According to HSE06 hybrid DFT, MgZnGeO4 (Imma) has a volume per atom of 10.3 Å³ per atom.
At the r2SCAN meta-GGA level, BaKAsO4 (Pnma) shows a volume per atom of 16.9 Å³ per atom.
At the DFT (PBEsol) level, Co6MoTi (P-6m2) (biaxially strained by -3% in the (0001) plane) shows a volume per atom of 10.6 Å³ per atom.
At the MACE-MPA-0 (machine-learned potential) level, TiLaBN (P4/nmm) shows a volume per atom of 14.6 Å³ per atom.
At the r2SCAN meta-GGA level, Sc5Te4 (I4/m) (without spin polarization) shows a volume per atom of 27.3 Å³ per atom.
At the PET-OMat-S+D3(BJ) (machine-learned potential) level, C2H12Ga2N2 (P21/c) shows a volume per atom of 9.6 Å³ per atom.
At the r2SCAN meta-GGA level, CoLa3Ge3 (C2/m) shows a volume per atom of 24.5 Å³ per atom.
At the r²SCAN+U level, TiNbF6 (I4/mmm) shows a volume per atom of 16.6 Å³ per atom.
At the EAM (force field) level, Ag8Pd (P-3m1) shows a volume per atom of 16.8 Å³ per atom.
At the BEEF-vdW level, Zr4MgN5 (Immm) shows a volume per atom of 11.9 Å³ per atom.
At the HSE06+D3 level, SnS2 (P21/c) (biaxially strained by -2% in the (100) plane) shows a volume per atom of 28.5 Å³ per atom.
According to r2SCAN meta-GGA, Na2S2O5 (P21/c) has a volume per atom of 14.9 Å³ per atom. Measurements on Na2S2O5 (P21/c) find a volume of 14.71 Å³/atom (153 K, diffraction).
At the r²SCAN+rVV10 level, Sc2GeSe5 (Imm2) shows a volume per atom of 24.5 Å³ per atom.
At the r²SCAN+rVV10 level, Fr2NaLuI6 (Fm-3m) shows a volume per atom of 43.7 Å³ per atom.
According to r²SCAN+rVV10, CuSr2 (C2/m) has a volume per atom of 37.8 Å³ per atom.
According to r²SCAN+U, Fe3O4 (Imma) has a volume per atom of 10.7 Å³ per atom. Experiment gives Fe3O4 (Fd-3m) a volume of 10.51 Å³/atom (14 K, diffraction).
At the HSE06 hybrid DFT level, Mo5O12 (Pbcn) shows a volume per atom of 17.8 Å³ per atom.
According to r2SCAN meta-GGA, NbGd2O5 (Pnma) has a volume per atom of 14.5 Å³ per atom.
According to rVV10, N3Cl (Cmc21) (at 8 GPa) has a volume per atom of 12.7 Å³ per atom.
At the HISS level, Ga2PdCaGe (I4mm) shows a volume per atom of 19.0 Å³ per atom.
At the GAM level, In (P63/mmc) (initial structure: P63/mmc) shows a volume per atom of 27.5 Å³ per atom. Experiment gives In (I4/mmm) a volume of 25.49 Å³/atom (diffraction).
At the r²SCAN+rVV10 level, SnSr4Te5 (I4) shows a volume per atom of 36.3 Å³ per atom.
At the DFT (PBEsol) level, Ag2Mo2O7 (P-1) (+1% biaxial strain in the (100) plane) shows a volume per atom of 13.5 Å³ per atom. Experimentally, unstrained Ag2Mo2O7 (P-1) has a volume of 13.37 Å³/atom (diffraction).
According to PET-OMAD-S (machine-learned potential), V2O5 (C2/m) has a volume per atom of 14.2 Å³ per atom. Measurements on it find a volume of 12.42 Å³/atom (diffraction).
At the HSE06+D3 level, InSbTe4 (C2/m) shows a volume per atom of 29.0 Å³ per atom.
According to r2SCAN meta-GGA, CrTi4N5 (R-3m) has a volume per atom of 9.4 Å³ per atom.
At the DFT (PBEsol) level, InPdRuMg (F-43m) (biaxially strained by -0.8% in the (111) plane) shows a volume per atom of 15.6 Å³ per atom.
At the r2SCAN meta-GGA level, Sn6NiPr2 (Cmmm) shows a volume per atom of 25.9 Å³ per atom.
According to N12, CaS2 (Immm) has a volume per atom of 22.6 Å³ per atom.
At the r2SCAN meta-GGA level, Al2GaCuIr2Ti3 (Amm2) shows a volume per atom of 14.8 Å³ per atom.
According to HSE06+D3, BiBr2I (C2/m) has a volume per atom of 40.3 Å³ per atom.
According to r2SCAN meta-GGA, In3Ni3Mg2 (P63/mcm) has a volume per atom of 16.6 Å³ per atom.